Computed values

NbO4Rh [I41md], at 300 kelvin
functional: r2SCAN
cubic-to-harmonic force ratio in percent at classical thermal displacements: 14
four-phonon share of heat-carrying phonon scattering in per cent: 7
percent of lattice heat conduction due to interband phonon tunneling: 5

AsBi3Ca6 [P21/c]
functional: r2SCAN+rVV10
average Bader volume of Ca: 17.1 Å³
average Bader volume of Bi: 64.6 Å³
average Bader volume of As: 48.2 Å³

O4TiZr [P2/c], p-type carriers
functional: HSE06 + SOC
Seebeck coefficient at 600 K and a carrier concentration of 1e+18 cm⁻³: 797 μV/K
Seebeck coefficient at 600 K and a carrier concentration of 1e+19 cm⁻³: 599 μV/K
Seebeck coefficient at 600 K and a carrier concentration of 1e+20 cm⁻³: 403 μV/K
Seebeck coefficient at 600 K and a carrier concentration of 1e+21 cm⁻³: 222 μV/K

crystalline W3AlC4 electrode on amorphous zirconia, interfacial oxygen 4.5 nm⁻²
functional: r2SCAN with HSE06 band edges
remark: a learned potential made the glass; doubtful
p-type SBH: 4.097 eV

Ag3InSr3 [C2/m]
functional: r2SCAN
volume per atom: 30.3 Å³ per atom

Zr0.114Hf0.886S2 [P-3m1], random solid solution
functional: HSE06
energy gap E_g (VBM → CB at M): 1.95 eV
energy of the lowest conduction band near the k-point (0, 0.29, 0.26) above the valence-band top: 2.19 eV

AgHfZn2 [Fm-3m]
functional: r2SCAN
stiffness matrix element C44: 59.67 GPa
VRH Poisson's ratio: 0.348
polycrystalline longitudinal sound velocity: 4.019 km/s
polycrystalline transverse sound velocity: 1.939 km/s
Debye temperature derived from elastic moduli: 255.8 K

KUF6 [R-3], (11-20) surface, 11.5 Å film
functional: PBEsol
net magnetization: 0.12 μ_B/atom

AsInSe [Pnma], at 300 kelvin
functional: r2SCAN+rVV10
median group speed of heat-carrying modes in the direction of best heat conduction: 1.6 km/s
median τ_ph (heat carriers, highest-κ direction): 22 ps

F3MoN [P-1]
functional: r2SCAN+rVV10
second-order elastic constant C44: 20.1 GPa
second-order elastic constant C55: 15.2 GPa
second-order elastic constant C66: 10.3 GPa
second-order elastic constant C14: -0.7 GPa
second-order elastic constant C15: -11.2 GPa
second-order elastic constant C16: 0.5 GPa

Zn2Si2AsP3 [C2], Si vacancy, in the growth that favours it most
functional: r2SCAN with HSE06 band edges
remark: further charges may be stable
ΔE_f(q = -4) with the Fermi energy at the VBM: 9.16 eV

Ca3Mn2O14Si4 [C2/c]
functional: r2SCAN+U
electron band mass: 12.00 m0

ClCuF2 [P-1]
functional: HSE06
largest sphere-integrated Cu moment magnitude: 0.81 μB

SrTiV2O8 [C2/m], electrons
functional: HSE06 + SOC
Seebeck coefficient at 900 K and a carrier concentration of 1e+18 cm⁻³: -678 μV/K
Seebeck coefficient at 900 K and a carrier concentration of 1e+19 cm⁻³: -480 μV/K
Seebeck coefficient at 900 K and a carrier concentration of 1e+20 cm⁻³: -283 μV/K
Seebeck coefficient at 900 K and a carrier concentration of 1e+21 cm⁻³: -100 μV/K

C4H6O3S2 [P21/c]
functional: r2SCAN+rVV10
volume per atom: 11.0 Å³ per atom
experimental value: volume 11.58 Å³/atom (150 K, diffraction)

NbWMo2 [P4/mmm]
functional: r2SCAN
formation energy per atom: -0.09 eV/atom